Simulation summary

mTASK run on manganese diboride [P6/mmm], +2.4% uniaxial strain along [0001], other dimensions held finished: electronic DOS in a window of about ±0.4 eV centered on the Fermi energy = 0.090 states/eV per atom, highest spin moment of any atom = 3.390 μ_B; vs experimental value: unstrained MnB2 (P6/mmm): ordered moment 2.6 μB (powder, for Mn, neutron diffraction)
HISS run on Mo4CoNb [Cmm2], +0.8% biaxial strain in the (001) plane finished: calculated energy gap = 0.00 eV
r²SCAN run on LaRuSi3 [I4mm] finished: mass per unit volume = 5.95 g/cc, E_hull (compound itself excluded from the hull) = 5 meV per atom, cohesive energy = 5.57 eV/atom, N(E_F) = 0.37 per eV per atom
r²SCAN run on Ni3Pt2Au [P4/mmm] finished: N(E_F) = 1.06 per eV per atom